Simulation summary

Within DFT-r2SCAN, beta-Si3N4 [P63/m] (+2.25% shear strain between [0001] and [1-100]) is found to have a lowest optical-branch frequency at the BZ center (negative for an imaginary mode) of 185.1 cm^-1, a relative permittivity εr (electronic contribution, averaged over directions) of 4.007 and a directionally averaged long-wavelength refractive index of 2.002. Experimentally, Si3N4 (β, P63/m) has a refractive index of 2.05 (at 589 nm, least principal value, depends strongly on additives or impurities). Experimentally, unstrained Si3N4 (P63/m) has an electronic permittivity of 4.

Within DFT-PBEsol, the potassium barium molybdenum oxide K2BaMo2O8 [R-3m] is found to have a lowest optical-branch frequency at the BZ center (negative for an imaginary mode) of -38.47 cm^-1, a relative permittivity εr (electronic contribution, averaged over directions) of 3.128, a directionally averaged long-wavelength refractive index of 1.769 and an optical birefringence (extraordinary minus ordinary) of -0.063.

Within PET-OMat-S (machine-learned potential), Ni3Zn3Ga [R-3m] is found to have a lowest optical-branch frequency at the BZ center (negative for an imaginary mode) of 79.44 cm^-1.

Within PET-OMat-S (machine-learned potential), intermetallic V2Mn3 [I4/mmm] (with the lattice vectors of V2Ru3) is found to have a lowest optical-branch frequency at the BZ center (negative for an imaginary mode) of 127.1 cm^-1.

Within DFT-PBEsol, yuanjiangite (AuSn) (-2.4% biaxial strain parallel to (0001)) is found to have a lowest optical-branch frequency at the BZ center (negative for an imaginary mode) of 62.90 cm^-1.

the lithium barium antimonide LiBaSb [P-6m2] (with the lattice vectors of LiBaAs) was studied in PET-MAD-S 1.6 (machine-learned potential), where its lowest optical-branch frequency at the BZ center (negative for an imaginary mode) equals 107.8 cm^-1.

the copper mercury thallium telluride CuHgTlTe3 [Cm] was studied in DFT (LDA), where its lowest optical-branch frequency at the BZ center (negative for an imaginary mode) equals 28.20 cm^-1.

the zirconium tantalum nitride Zr2TaN3 [Immm] was studied in MACE-MPA-0 (machine-learned potential), where its lowest optical-branch frequency at the BZ center (negative for an imaginary mode) equals -39.37 cm^-1.